When Mn2Hf2CSi2 (I4/mmm) is calculated with PBEsol+DMFT, the largest paramagnetic-state d-shell local moment at long times is 0.775 μB, the max. instantaneous d moment is 2.000 μB and the QP mass enhancement is 1.932.
We ran r2SCAN+U on LaYNpO6 (P-31c) and found that its energy above the convex hull is 56 meV atom⁻¹ and its ρ_calc is 6.53 g/cm³.
When BaLaAuTe₃ (P2₁/m) is calculated with r2SCAN+rVV10, the barium electric field gradient (Vzz) is 3.31 ×10²¹ V/m², the barium electric field gradient (EFG) asymmetry parameter is 0.97, the absolute value of eQV_zz/h at the barium nucleus is 18.9 MHz, the position of the highest-frequency peak in the barium NQR spectrum is 10.8 MHz, the lanthanum electric field gradient (Vzz) is -2.44 ×10²¹ V/m² and the lanthanum electric field gradient (EFG) asymmetry parameter is 0.55.
When La₄Sb₅ (P4̄3m) (without spin polarization) is calculated with r2SCAN, the ρ_calc is 6.11 g/cm³, the cohesive energy Ec is 4.22 eV/atom and the electronic DOS g(EF) is 0.751 per eV per atom.
When K2Ti(BO3)2 (R-3m) is calculated with r2SCAN, the volume per atom is 11.8 A^3/atom.
When CH8BN (Pnma) is calculated with r2SCAN+rVV10, the volume per atom is 7.6 A^3/atom. In experiments on it, the volume is 8.16 Å³/atom (150 K, diffraction).
When PbGa₂Se₂S₂ (Cccm) is calculated with r2SCAN+rVV10, the lead electric field gradient (Vzz) is -9.37 ×10²¹ V/m², the lead electric field gradient (EFG) asymmetry parameter is 0.52, the gallium electric field gradient (Vzz) is -3.08 ×10²¹ V/m², the gallium electric field gradient (EFG) asymmetry parameter is 0.06, the absolute value of eQV_zz/h at the gallium nucleus is 12.7 MHz and the position of the highest-frequency peak in the gallium NQR spectrum is 6.37 MHz.
When ordered In₀.₅Al₀.₅Sb (R3m) is calculated with G0W0 from r2SCAN (with r2SCAN's spin-orbit coupling added), the calculated direct QP gap (G₀W₀+SOC) is 0.97 eV and the calculated G0W0+SOC direct–fundamental gap difference is 0.00 eV.
When Ti₅TaIr₆ (Immm) is calculated with r2SCAN, the unscreened Drude ħω_p is 3.65 eV, the smallest eigenvalue of the unscreened plasma frequency tensor is 3.50 eV, the lowest plasmon energy is 13.42 eV, the solar-weighted absorptance of an optically thick sample is 43 %, the visible light transmittance of a 10 nm film is 13 % and the width of the hyperbolic frequency range is 0.00 eV.
We ran r2SCAN on Sm₅Ru₂ (C2/c) and found that its density of states at the Fermi energy is 0.79 per eV per atom.
When ordered Sr₂.₅Ca₂.₅Sb₃ (Amm2) is calculated with r2SCAN+rVV10, the compression modulus is 38 GPa.
When Nb4Zn5 (I4/mmm) is calculated with r2SCAN, the elastic shear modulus is 27.3 GPa, the Young's modulus is 76.6 GPa, the Poisson's ratio σ is 0.41, the ρ_calc is 8.04 g/cm³, the bulk modulus B is 132 GPa and the elastic anisotropy index Aᵁ is 7.0.
When the (010) NaHgSe surface (C2/m) (slab thickness = 13.4 Å) is calculated with LDA (remark: doubtful: it includes the strain energy of another functional's geometry), the surface energy per unit area is 0.26 J/m2.
We ran r2SCAN on Ba8IrPdAu2 (P2/m) and found that its palladium electric field gradient (Vzz) is -4.12 ×10²¹ V/m², its palladium electric field gradient (EFG) asymmetry parameter is 0.12, its absolute value of eQV_zz/h at the palladium nucleus is 65.7 MHz and its position of the highest-frequency peak in the palladium NQR spectrum is 19.7 MHz.
We ran r2SCAN+D3(BJ)-ATM on Cs₂PdSe₂ (Immm) and found that its lowest Γ-point phonon frequency excluding acoustic modes (imaginary reported as negative) is 42.93 cm⁻¹, its average high-frequency dielectric constant is 5.850 and its isotropically averaged refractive index n(λ → ∞) is 2.419.
We ran r2SCAN+rVV10 on FrCu₂IBr₂ (P2₁/m) and found that its Cu 3d orbital occupancy per atom is 9.9, its Cu 3d-band center vs. VBM (occupied states) is -1.43 eV, its I 5p orbital occupancy per atom is 5.4, its I 5p-band center vs. VBM (occupied states) is -3.64 eV, its Br 4p orbital occupancy per atom is 5.6 and its Br 4p-band center vs. VBM (occupied states) is -3.24 eV.
When Ga2InSb2 (P-3m1) is calculated with PBEsol, the lowest Γ-point phonon frequency excluding acoustic modes (imaginary reported as negative) is 57.13 cm⁻¹, the phonon-limited basal-plane resistivity at 300 K is 32.00 micro-ohm cm, the phonon-limited electrical resistivity ρc at 300 K is 41.68 micro-ohm cm, the electron-phonon coupling strength λ is 0.782 and the electron mean free path at 300 K is 5.191 nm.
When Na₄SeO₅ (I4) is calculated with EV93, the calculated energy band gap is 2.01 eV.
We ran PET-OMat-S (machine-learned potential) on a neutral Ir vacancy in SrIr₂Si₂ (I4/mmm) (25-atom cell, μi = μi(pure element)) and found that its formation energy is 2.39 eV.
We ran r2SCAN on Y5IrS4 (I4/mmm) and found that its density of states at the Fermi energy is 0.44 per eV per atom.
When Nb10AgAu (C2/m) is calculated with PBEsol, the compression modulus is 187 GPa.
We ran r2SCAN on FeRh₄Ga₅ (P4/mmm) and found that its volume per atom is 13.4 A^3/atom.
We ran r2SCAN+rVV10 on Rb₂IrBr₅Cl (I4mm) and found that its μ0M is 0.044 T and its DOS spin polarization at EF is -100 %.
When C₁₁H₁₇NSe₃ (P1) is calculated with r2SCAN+D3(BJ), the ρ_calc is 2.014 g/cm³, the mean distance to the closest neighbouring atom is 1.208 Å, the unit-cell parameter a is 5.981 Å, the b is 6.747 Å, the c-axis lattice parameter is 9.530 Å and the mean Se-site bond distance (CN = 2) is 1.942 Å.